| Compound | Space group | experiment | Theory | Result |
|---|---|---|---|---|
| hexagonal HfAuGa | #187 | - | r2SCAN | E above hull 12 meV per atom; cohesive energy of the solid 4.78 eV/atom; density of states at the Fermi level 0.29 per eV per atom; bare electronic specific heat coefficient γ 2.01 mJ/(mol K²); crystallographic density D_x 13.6 g/cm^3; ΔE_f with SOC -0.607 eV/atom |
| cubic Y4ON3 | #221 | - | r2SCAN | E above hull 14 meV per atom; cohesive energy of the solid 6.51 eV/atom; density of states at the Fermi level 0.15 per eV per atom; bare electronic specific heat coefficient γ 2.88 mJ/(mol K²); crystallographic density D_x 5.97 g/cm^3 |
| tetragonal CaMg2Au4 | #139 | - | r2SCAN | E above hull 5 meV per atom; cohesive energy of the solid 3.41 eV/atom; density of states at the Fermi level 0.27 per eV per atom; bare electronic specific heat coefficient γ 4.41 mJ/(mol K²); crystallographic density D_x 10.62 g/cm^3; ΔE_f with SOC -0.675 eV/atom |
| monoclinic Sr2InSn3 | #8 | - | r2SCAN | E above hull 79 meV per atom; cohesive energy of the solid 3.17 eV/atom; density of states at the Fermi level 0.44 per eV per atom; bare electronic specific heat coefficient γ 6.30 mJ/(mol K²); crystallographic density D_x 5.77 g/cm^3; ΔE_f with SOC -0.540 eV/atom |
| orthorhombic Y3Pd4Zn4 | #71 | - | r2SCAN | E above hull 31 meV per atom; cohesive energy of the solid 3.87 eV/atom; density of states at the Fermi level 0.43 per eV per atom; bare electronic specific heat coefficient γ 11.1 mJ/(mol K²); crystallographic density D_x 7.67 g/cm^3 |
| trigonal YbAl2C2 | #164 | - | r2SCAN | E above hull 0.0 meV per atom; cohesive energy of the solid 5.30 eV/atom; density of states at the Fermi level 0.55 per eV per atom; bare electronic specific heat coefficient γ 6.50 mJ/(mol K²); crystallographic density D_x 6.60 g/cm^3; ΔE_f with SOC -0.424 eV/atom |
| orthorhombic Zr2Ir5Ga | #55 | - | r2SCAN | E above hull 0.0 meV per atom; cohesive energy of the solid 7.08 eV/atom; density of states at the Fermi level 0.50 per eV per atom; bare electronic specific heat coefficient γ 9.44 mJ/(mol K²); crystallographic density D_x 16.17 g/cm^3; ΔE_f with SOC -0.832 eV/atom |
| orthorhombic ordered Ta1.5Nb0.5Co | #42 | - | r2SCAN | E above hull 1 meV per atom; cohesive energy of the solid 6.78 eV/atom; density of states at the Fermi level 0.80 per eV per atom; bare electronic specific heat coefficient γ 5.67 mJ/(mol K²); crystallographic density D_x 13.62 g/cm^3; ΔE_f with SOC -0.168 eV/atom |
| orthorhombic ZrPSe | #71 | - | r2SCAN | E above hull 26 meV per atom; cohesive energy of the solid 5.17 eV/atom; density of states at the Fermi level 0.12 per eV per atom; bare electronic specific heat coefficient γ 0.87 mJ/(mol K²); crystallographic density D_x 5.74 g/cm^3 |
| orthorhombic VRu3Si | #63 | - | r2SCAN | E above hull 62 meV per atom; cohesive energy of the solid 6.10 eV/atom; density of states at the Fermi level 0.51 per eV per atom; bare electronic specific heat coefficient γ 6.00 mJ/(mol K²); crystallographic density D_x 9.71 g/cm^3 |
| tetragonal SrRhC2 | #76 | - | r2SCAN | E above hull 53 meV per atom; cohesive energy of the solid 5.76 eV/atom; density of states at the Fermi level 0.32 per eV per atom; bare electronic specific heat coefficient γ 3.00 mJ/(mol K²); crystallographic density D_x 5.79 g/cm^3 |
| SrCoGe2 | R-3m | - | r2SCAN | E above hull 86 meV per atom; cohesive energy of the solid 3.92 eV/atom; density of states at the Fermi level 0.56 per eV per atom; bare electronic specific heat coefficient γ 5.32 mJ/(mol K²); crystallographic density D_x 6.02 g/cm^3 |
| FeCoAs6 | C2/m | - | r2SCAN | E above hull 8 meV per atom; cohesive energy of the solid 3.51 eV/atom; density of states at the Fermi level 0.03 per eV per atom; bare electronic specific heat coefficient γ 0.64 mJ/(mol K²); crystallographic density D_x 6.67 g/cm^3 |
| tetragonal Ca5Au2Sn | #140 | - | r2SCAN | E above hull 13 meV per atom; cohesive energy of the solid 3.31 eV/atom; density of states at the Fermi level 0.50 per eV per atom; bare electronic specific heat coefficient γ 9.44 mJ/(mol K²); crystallographic density D_x 5.08 g/cm^3; ΔE_f with SOC -0.751 eV/atom |
| tetragonal HfPt7Ge2 | #139 | - | r2SCAN | E above hull 17 meV per atom; cohesive energy of the solid 6.13 eV/atom; density of states at the Fermi level 0.25 per eV per atom; bare electronic specific heat coefficient γ 5.8 mJ/(mol K²); crystallographic density D_x 17.13 g/cm^3; ΔE_f with SOC -0.700 eV/atom |
| trigonal MgTi3S6 | #164 | - | r2SCAN+rVV10 | E above hull 99 meV per atom; cohesive energy of the solid 5.03 eV/atom; density of states at the Fermi level 0.29 per eV per atom; bare electronic specific heat coefficient γ 6.8 mJ/(mol K²); crystallographic density D_x 3.24 g/cm^3 |
| monoclinic Bi2RhS4 | #12 | - | r2SCAN | E above hull 105 meV per atom; cohesive energy of the solid 3.50 eV/atom; density of states at the Fermi level 0.18 per eV per atom; bare electronic specific heat coefficient γ 2.94 mJ/(mol K²); crystallographic density D_x 6.82 g/cm^3; ΔE_f with SOC -0.317 eV/atom |
| tetragonal Rh3IrZn2 | #123 | - | r2SCAN | E above hull 62 meV per atom; cohesive energy of the solid 4.64 eV/atom; density of states at the Fermi level 0.82 per eV per atom; bare electronic specific heat coefficient γ 11.64 mJ/(mol K²); crystallographic density D_x 12.88 g/cm^3; ΔE_f with SOC -0.244 eV/atom |
| tetragonal SrCaLa2Ni | #123 | - | r2SCAN | E above hull 78 meV per atom; cohesive energy of the solid 3.33 eV/atom; density of states at the Fermi level 0.97 per eV per atom; bare electronic specific heat coefficient γ 11.40 mJ/(mol K²); crystallographic density D_x 4.19 g/cm^3 |
| SrIrO3 | C2/c | SrIrO3 (Pnma): Sommerfeld coefficient = 3 mJ/(mol K²) | r2SCAN | E above hull 79 meV per atom; cohesive energy of the solid 5.25 eV/atom; density of states at the Fermi level 0.38 per eV per atom; bare electronic specific heat coefficient γ 4.45 mJ/(mol K²); crystallographic density D_x 8.07 g/cm^3; ΔE_f with SOC -1.784 eV/atom |
| SrAg3O4 | Pm-3n | - | r2SCAN | E above hull 0.0 meV per atom; cohesive energy of the solid 3.70 eV/atom; density of states at the Fermi level 0.36 per eV per atom; bare electronic specific heat coefficient γ 6.80 mJ/(mol K²); crystallographic density D_x 7.09 g/cm^3 |
| TmRu2 | P63/mmc | - | r2SCAN | E above hull 0.0 meV per atom; density of states at the Fermi level 0.99 per eV per atom; bare electronic specific heat coefficient γ 7.02 mJ/(mol K²); crystallographic density D_x 12 g/cm^3; net moment of the non-4f electrons 0.15 μB per formula unit |
| tetragonal Ti3Fe4Al | #123 | - | r2SCAN | E above hull 68 meV per atom; cohesive energy of the solid 4.76 eV/atom; density of states at the Fermi level 0.35 per eV per atom; bare electronic specific heat coefficient γ 6.56 mJ/(mol K²); crystallographic density D_x 6.62 g/cm^3 |
| orthorhombic Mg5MnRh6 | #65 | - | r2SCAN | E above hull 0.0 meV per atom; cohesive energy of the solid 4.18 eV/atom; density of states at the Fermi level 0.46 per eV per atom; bare electronic specific heat coefficient γ 13.1 mJ/(mol K²); crystallographic density D_x 7.56 g/cm^3 |